rhombohedral BaEuPBr (R3m)
functional: r2SCAN+rVV10
energy above hull (E_hull): 23 meV per atom
cohesive energy (E_coh): 4.23 eV/atom
density of states at the Fermi level: 0.40 per eV per atom
Sommerfeld constant without mass enhancement: 3.72 mJ/(mol K²)
ρ_calc: 5.12 g/cm3

hexagonal Sc₂AsS (P6₃/mmc)
functional: DFT-r2SCAN
energy above hull (E_hull): 35 meV per atom
cohesive energy (E_coh): 5.31 eV/atom
density of states at the Fermi level: 0.47 per eV per atom
Sommerfeld constant without mass enhancement: 4.40 mJ/(mol K²)
ρ_calc: 4.21 g/cm3

tetragonal Sr₂TiRh₄As₃ (P4̄m2)
functional: DFT-r2SCAN
energy above hull (E_hull): 85 meV per atom
cohesive energy (E_coh): 4.74 eV/atom
density of states at the Fermi level: 0.53 per eV per atom
Sommerfeld constant without mass enhancement: 12.4 mJ/(mol K²)
ρ_calc: 7.69 g/cm3

tetragonal LaSc₄Pd₅ (P4/mmm)
functional: DFT-r2SCAN
energy above hull (E_hull): 18 meV per atom
cohesive energy (E_coh): 4.93 eV/atom
density of states at the Fermi level: 0.52 per eV per atom
Sommerfeld constant without mass enhancement: 12.3 mJ/(mol K²)
ρ_calc: 7.43 g/cm3

orthorhombic ScNb₃Mn₄Be₄ (Pmm2), double counting: fixed, bands: pbesol, kelvin: 600
functional: PBEsol+DMFT at 600 K with a fixed double counting
magnetic-ion share of the DMFT DOS at the gap edge where that share is smaller (0 if gapless or if a wide band sets the gap): 0.00 %
electronic heat capacity coefficient by DMFT: 40 mJ/(mol K²)

rhombohedral Sr₆ScAl(BO₃)₆ (R3̄)
functional: DFT-r2SCAN
constant-volume heat capacity at 50 K: 77 J/(mol K)
constant-volume heat capacity at 100 K: 230 J/(mol K)
constant-volume heat capacity at 200 K: 422 J/(mol K)
constant-volume heat capacity at 298 K: 531 J/(mol K)
constant-volume heat capacity at 600 K: 688 J/(mol K)
constant-volume heat capacity at 1000 K: 752 J/(mol K)

tetragonal MgTaCo₄Ga₂ (P4/mmm), under uniaxial strain of +1.5% in the [110] direction
functional: PBEsol+DMFT
electronic heat capacity coefficient: 29.768 mJ/(mol K²)

tetragonal TiZnIr₂ (P4/mmm)
functional: PET-OMAD-S (machine-learned potential)
mean coefficient of linear thermal expansion at room temperature: 9.585 10⁻⁶/K
Grüneisen constant γ at room temperature: 2.347
isobaric heat capacity C_p at room temperature: 95.88 J/(mol K)
third-law entropy at 298.15 K: 132.40 J/(mol K)

Cu3SnS4 (I-42m)
functional: DFT-r2SCAN
energy above hull (E_hull): 0.0 meV per atom
cohesive energy (E_coh): 3.78 eV/atom
density of states at the Fermi level: 0.48 per eV per atom
Sommerfeld constant without mass enhancement: 9.12 mJ/(mol K²)
ρ_calc: 4.73 g/cm3
SOC-corrected formation energy: -0.434 eV/atom
observed: density = 4.56 g/cm³ (kuramite, calculated from cell, X-ray)

hexagonal PdS (P6₃/mmc)
functional: PBEsol+DMFT
electronic heat capacity coefficient: 2.364 mJ/(mol K²)

orthorhombic La₂PtIn (Cmcm)
functional: DFT-r2SCAN
energy above hull (E_hull): 47 meV per atom
cohesive energy (E_coh): 4.91 eV/atom
density of states at the Fermi level: 0.80 per eV per atom
Sommerfeld constant without mass enhancement: 7.56 mJ/(mol K²)
ρ_calc: 8.27 g/cm3
SOC-corrected formation energy: -0.912 eV/atom

TiNbB2 (Amm2)
functional: a learned potential, harmonic, at constant volume, on a structure that the potential relaxed and DFT didn't
harmonic heat capacity at 298 K by a learned potential: 70.8 J/(mol K)

cubic Li₂AgSn (F4̄3m)
functional: PET-OMAD-S (machine-learned potential)
lowest zone-centre optic mode frequency (negative when imaginary): 126.1 cm-1
mean coefficient of linear thermal expansion at room temperature: 22.54 10⁻⁶/K
Grüneisen constant γ at room temperature: 1.582
isobaric heat capacity C_p at room temperature: 94.16 J/(mol K)
third-law entropy at 298.15 K: 132.20 J/(mol K)

tetragonal Be₁₀Si₃O₁₆ (P4̄)
functional: harmonic phonons in HSE06 (as a correction to r2SCAN's)
upper-to-lower edge frequency ratio of the lowest phonon band gap (HSE06, 1 if no gap): 1
zero-point vibrational energy calculated with HSE06: 112.7 meV per atom
HSE06 vibrational entropy S_vib at 298 K: 235 J/(mol K)
lattice heat capacity at 298 K from HSE06 harmonic phonons: 383 J/(mol K)

NbCo6Ti5 (Cmmm), at 4 GPa
functional: PBEsol+DMFT
electronic heat capacity coefficient: 72.60 mJ/(mol K²)

hexagonal LaRhSn (P6̄2m)
functional: PBEsol + SOC
superconducting pairing gap: 0.54 meV
relative width of the superconducting gap distribution: 39 %
London magnetic penetration depth: 99 nm
coherence length: 57 nm
electronic specific heat coefficient γ including electron-phonon enhancement: 11 mJ/(K² mol of formula units)
N_↑(E_F) + N_↓(E_F): 0.91 per eV per atom
observed: Sommerfeld coefficient = 11.16 mJ/(mol K²) (from the heat capacity, on a single crystal)

Fe3Al2Ge3 (P-1)
functional: DFT-r2SCAN
energy above hull (E_hull): 111 meV per atom
cohesive energy (E_coh): 4.14 eV/atom
density of states at the Fermi level: 0.08 per eV per atom
Sommerfeld constant without mass enhancement: 1.60 mJ/(mol K²)
ρ_calc: 6.78 g/cm3

rhombohedral V₂Pd₂C (R3̄m)
functional: DFT-r2SCAN
energy above hull (E_hull): 33 meV per atom
cohesive energy (E_coh): 5.45 eV/atom
density of states at the Fermi level: 1.02 per eV per atom
Sommerfeld constant without mass enhancement: 11.95 mJ/(mol K²)
ρ_calc: 8.78 g/cm3

orthorhombic Ca₂Ni₂GaC (Immm)
functional: DFT-r2SCAN
energy above hull (E_hull): 0.0 meV per atom
cohesive energy (E_coh): 4.35 eV/atom
density of states at the Fermi level: 0.40 per eV per atom
Sommerfeld constant without mass enhancement: 5.70 mJ/(mol K²)
ρ_calc: 4.34 g/cm3

MnNi5Pt2 (Pbam)
functional: DFT-r2SCAN
energy above hull (E_hull): 23 meV per atom
cohesive energy (E_coh): 4.94 eV/atom
density of states at the Fermi level: 0.75 per eV per atom
Sommerfeld constant without mass enhancement: 14.24 mJ/(mol K²)
ρ_calc: 12.5 g/cm3
SOC-corrected formation energy: -0.208 eV/atom

orthorhombic ZnTcO₃ (Pca2₁)
functional: harmonic phonons (r2SCAN, with PBEsol+U's Born charges)
ratio of the frequencies just above and just below the lowest phonon gap in r2SCAN (1 for a gapless spectrum): 1.03
E_ZPE (r2SCAN): 64.9 meV per atom
vib. entropy (298 K, r2SCAN): 99.0 J/(mol K)
harmonic heat capacity at 298 K by r2SCAN: 96.5 J/(mol K)

rhombohedral K₄PdAs₂(0001) slab (R3̄m), 9.2 Å thick film
functional: PBEsol+DMFT
electronic heat capacity coefficient: 9.751 mJ/(mol K²)

rhombohedral Ag₃AsO₄ (R3c)
functional: DFT-r2SCAN
constant-volume heat capacity at 50 K: 66.4 J/(mol K)
constant-volume heat capacity at 100 K: 104.0 J/(mol K)
constant-volume heat capacity at 200 K: 143.2 J/(mol K)
constant-volume heat capacity at 298 K: 164.0 J/(mol K)
constant-volume heat capacity at 600 K: 188.0 J/(mol K)
constant-volume heat capacity at 1000 K: 195.2 J/(mol K)
observed: Ag3AsO4 (P-43n): heat capacity = 173.9 J/(mol K) (298 K)

TiNiSi-type MnCoGe
functional: DFT-r2SCAN
constant-volume heat capacity at 50 K: 14.7 J/(mol K)
constant-volume heat capacity at 100 K: 40.5 J/(mol K)
constant-volume heat capacity at 200 K: 62.4 J/(mol K)
constant-volume heat capacity at 298 K: 68.7 J/(mol K)
constant-volume heat capacity at 600 K: 73.2 J/(mol K)
constant-volume heat capacity at 1000 K: 74.4 J/(mol K)